Simulation summary

V4AuC2S in P-6m2 / r2SCAN / elastic stiffness C11: 329 GPa / elastic stiffness C12: 103 GPa / elastic stiffness C13: 164 GPa / elastic stiffness C33: 322 GPa / elastic stiffness C44: 88.3 GPa
Sc3Al5 in Pnma / r2SCAN / Sc 3d electron count per atom (filled states): 2.0 / DOS-weighted average of E − EF over occupied Sc 3d states: -1.55 eV / Al 3p electron count per atom (filled states): 2.3 / DOS-weighted average of E − EF over occupied Al 3p states: -2.93 eV
Rb2CeUO6 in Fm-3m / r2SCAN / E_hull: 37 meV per atom / cohesive energy of the solid: 5.87 eV/atom / volumetric mass density: 6.49 g/cm³ / formation energy with SOC: -3.095 eV/atom
Cd4Hg2SeTe5 in Cm / LAK (remark: doubtful: it includes the strain energy of another functional's geometry) / formation energy: -0.4 eV/atom
LiYTe2 in P-3m1 / WC+SOC / hole effective mass (harmonic mean over directions): 0.276 m_e
CaGa2AlON3 in P3m1 / r2SCAN / V/N: 12 A^3/atom
Ba4AgF10 in R-3m / r2SCAN / electron mass m* in the basal (ab) plane: 1.1 m_e
BiSF in P6_3mc / LDA / hole effective mass (harmonic mean over directions): 0.686 m_e
CsCdH in Cmcm / r²SCAN+rVV10 / ε2^inter(3 eV): 2.7 / ε2^inter(5 eV): 4.1
Ag2CuRhCl6 in P1 / r²SCAN+rVV10 / calculated Eg^dir: 1.26 eV
ScGe2 in C2/m / HSE06 / calculated band gap: 0.0 eV [measured: ScGe2 (Cmcm): band gap 0 eV (a metal, no gap)]
Mn2CoGa in F-43m, under biaxial strain of +1.2% in the (001) plane / r2SCAN / lowest optical phonon frequency at Γ (imaginary shown as negative): 169.4 cm^-1
Ga2AlAs3 in C2221 / LDA / lowest optical phonon frequency at Γ (imaginary shown as negative): 72.99 cm^-1
C6H16O14 in P-1, 0.5 GPa / r²SCAN+D3(BJ) / hole effective mass (harmonic mean over directions): 1.784 m_e
Hf3TiO8 in P-1, Nb-for-Hf substitution (Nb_Hf), on the 2i (0.22, 0.79, 0.77) site / DD-RSH-CAM (remark: further charges may be stable) / (+/−) defect level above the top of the valence band: 4.06 eV
MgZrInGa in Pmmm / r2SCAN / Zr 4d partial density of states at the Fermi level per eV per Zr atom: 0.75 / In 5s partial density of states at the Fermi level per eV per In atom: 0.033 / In 5p partial density of states at the Fermi level per eV per In atom: 0.15 / Ga 4s partial density of states at the Fermi level per eV per Ga atom: 0.035 / Ga 4p partial density of states at the Fermi level per eV per Ga atom: 0.13
RuIr4 in I4/m, (100) facet, d_slab = 9.0 Å / LDA / WF: 5.5 eV
Y2ScMg in Cmmm / r2SCAN / intraband plasma frequency: 2.25 eV / rms electron group velocity at EF: 2.32 ×10⁵ m/s / product of resistivity and mean free path: 24.1 ×10⁻¹⁶ Ω m² / smallest principal plasma frequency: 2.05 eV / maximum plasma frequency: 2.50 eV / ρλ along the most favorable axis: 20.1 ×10⁻¹⁶ Ω m²
La3Pd4Pt2Si6 in P4mm / r2SCAN / intraband plasma frequency: 4.30 eV / rms electron group velocity at EF: 5.13 ×10⁵ m/s / product of resistivity and mean free path: 14.5 ×10⁻¹⁶ Ω m² / smallest principal plasma frequency: 2.21 eV / maximum plasma frequency: 5.04 eV / ρλ along the most favorable axis: 10.9 ×10⁻¹⁶ Ω m²
Ti5C4N in Immm / r2SCAN / intraband plasma frequency: 4.40 eV / rms electron group velocity at EF: 6.31 ×10⁵ m/s / product of resistivity and mean free path: 16.5 ×10⁻¹⁶ Ω m² / smallest principal plasma frequency: 3.89 eV / maximum plasma frequency: 4.90 eV / ρλ along the most favorable axis: 14.2 ×10⁻¹⁶ Ω m²
Cs2KPtO2 in Pnnm / r²SCAN+rVV10 / valence-band effective DOS at 300 K: 8.5e+20 cm⁻³ / spacing between the uppermost valence band and the next one of like spin: 0.00 eV / splitting between the highest spin-up and highest spin-down valence states: 0.28 eV
IrAl3 in P6_3/mmc, Li-for-Ir substitution (Li_Ir), Li doping level: 5.56% / PBEsol / density of states within about 0.4 eV of the Fermi energy: 0.239 states/eV per atom
La2Cu3AlGe4 in P-4m2 / r2SCAN / V/N: 19 A^3/atom
Zr2TiN in Immm / r2SCAN / ρph(300 K) along the best-conducting direction (r2SCAN): 21.87 μΩ-cm / resistivity anisotropy ρ_max/ρ_min (r2SCAN): 2.52 / r2SCAN electron-phonon resistivity at 77 K in the Ziman approximation: 4.41 μΩ-cm / r2SCAN phonon-limited TCR at 300 K: 0.387 % per K / r2SCAN Drude scattering time τ at 300 K: 11.2 fs / Drude plasma frequency calculated with r2SCAN: 3.52 eV